First-principles data

compound, space group, case, functional, result, measured
Tb3As2S, "C2/m, #12", -, r2SCAN+rVV10, volume 23 Å³/atom, -
orthorhombic SrIrO3, -, -, r²SCAN, width of the clear window above the lowest plasmon 0.00 eV; width of the hyperbolic range of photon energy 0.00 eV; chroma C* 2; lightness L* 64.7; redness a* 1; yellowness b* 2, -
Cu2ZnSiO4 (010) surface, "C2/m, #12", film 5.6 angstroms in thickness, HSE, surface ionization energy 6.0 eV, -
AgMg2GaS4 (101) surface, "I-42m, #121", -, r²SCAN, surface energy 0.7 J/m2, -
EuCuOSe, "P4/nmm, #129", -, r²SCAN, states at the Fermi level 0.89 per eV per atom, -
LaCoSiN, "P4/nmm, #129", -, r²SCAN, reflectance (450 nm) 36 %; reflectance (550 nm) 34 %; reflectance (633 nm) 34 %; reflectance (650 nm) 34 %, -
1T-Sc2CCl2, "P-3m1, #164", -, r2SCAN+D3(BJ), energy of formation -1.9 eV/atom, -
Rb3ReF8, "P63mc, #186", -, r²SCAN, Curie Weiss temperature 0.015 K, -
La5Ag2Zn, I4/mcm, -, r²SCAN, states at the Fermi level 1.18 per eV per atom, -
BPN3H9, "P21/c, #14", -, r2SCAN+rVV10, elastic constant (C46) -0.3 GPa, -
Na2SrMnBr6, R3, -, r2SCAN+U+rVV10, net moment 0.5 μB/atom, -
ordered ZnSnAs0.5Sb1.5, "C2, #5", -, r²SCAN, lattice constant a 13.88 Å; lattice constant b 6.209 Å; lattice constant c 6.202 Å; density 5.607 g/cm³; mean distance to the nearest neighbour 2.585 Å; β of the conventional cell 116.4 °, -
Ag2Cu2O3, "I41/amd, #141", -, r2SCAN+U, lead of the best altermagnetic order over the best other -11.8 meV per magnetic atom, -
CaLaIn4, F-43m, -, r²SCAN, density of states within about 0.2 eV of the Fermi level 0.647 states/eV per atom, -
Zn2Ti3O8, "C2/m, #12", -, r²SCAN, energy above hull 47 meV/atom; cohesive energy 5.83 eV/atom; density 4.63 g/cm³, "ZnTi1.5O4 (alloy, spinel, Fd-3m): density 4.52 g/cm³ (X-ray density)"
Ge3S2Se4, "P-3m1, #164", -, rVV10, volume 23 Å³/atom, -
P-6m2 TaN(10-10) on Fd-3m ZnRh2O4(100), -, -, r2SCAN+rVV10, shortest distance across 1.84 Å; interface dipole 0.07 eV, -
B1 NaBr, -, -, revTPSS, computed band gap 4.5 eV, band gap 7.1 eV
Cr2NiB2, "Immm, #71", calculated at 300 K, r²SCAN, frequency below which heat is carried (50%) 137 cm-1; frequency below which heat is carried (90%) 235 cm-1, -
LaMgTl, "P-62m, #189", -, r²SCAN, permittivity at 633 nm (ε1) -5.4; permittivity at 633 nm (ε2) 30, -
BiSbS3, "C2/m, #12", -, r2SCAN+rVV10, energy above hull 89 meV/atom; cohesive energy 3.21 eV/atom; density 5.56 g/cm³; formation energy with spin-orbit coupling -0.231 eV/atom, -
SrLaPt10, Pmmm, -, r²SCAN, resistivity times mean free path along worst axis 15.0 ×10⁻¹⁶ Ω m², -
spinel HgCr2O4, -, -, PBEsol+DMFT, largest lasting moment of a d shell in the paramagnet 2.938 μB; largest instantaneous moment of a d shell 3.072 μB, -
La2Ni3CuSb4, "P-4m2, #115", -, r²SCAN, field gradient Vzz (La) 1.79 ×10²¹ V/m²; field gradient's asymmetry (La) 0.96; quadrupole coupling size (La) 8.92 MHz; highest NQR line (La) 1.72 MHz; field gradient Vzz (Cu) -0.81 ×10²¹ V/m²; field gradient's asymmetry (Cu) 0.00, -
SrRuSbO6, P312, -, r²SCAN, mean Bader charge (Sr) 1.71 e; mean Bader charge (Ru) 2.14 e; mean Bader charge (Sb) 3.02 e; mean Bader charge (O) -1.15 e, -
HfTa2P, "Cmcm, #63", -, r²SCAN, mean interband ε2 from 800 to 2500 nm 31, -
MnTi3C2As2, "P3m1, #156", "B-for-C substitution (B_C) (next to 3 Mn and 3 Ti), substituted fraction x = 1/8", PBEsol+DMFT, largest lasting moment of a d shell in the paramagnet 1.844 μB; largest instantaneous moment of a d shell 2.538 μB, -
Sc2IrO6, P42/mnm, -, r²SCAN, mean linear thermal expansion at 300 K 4.3 ppm/K; mean linear thermal expansion from 300 to 1000 K 5.7 ppm/K; fully quasi harmonic thermal expansion at 300 K 4.4 ppm/K; mean Gruneisen parameter at 300 K 0.92; thermal pressure at 300 K 2.5 MPa/K; zero point swelling 0.64 % of volume, -
MnTaO4, "P2/c, #13", -, r2SCAN+U, energy above hull 8 meV/atom; density 7.56 g/cm³; formation energy with spin-orbit coupling -2.703 eV/atom, -
TaTi2W3, P4/mmm, -, GGA-PBEsol, density of states within about 0.2 eV of the Fermi level 1.366 states/eV per atom, -
Ag3CuCl4, I-42m, -, r2SCAN+rVV10, electron density of states mass 0.29 m_e; effective density of conduction states at 300 K 3.8e+18 per cm³; distance to the next conduction band 1.46 eV; hole mass 6.6 m_e; hole density of states mass 7.1 m_e; effective density of valence states at 300 K 4.8e+20 per cm³, -
Ca3Cu8Ag, "R3m, #160", -, r²SCAN, interband ε2 (0.5 eV) 110; interband ε2 (0.75 eV) 54; interband ε2 (1 eV) 38; interband ε2 (1.25 eV) 20; interband ε2 (1.5 eV) 13; interband ε2 (2 eV) 9.5, -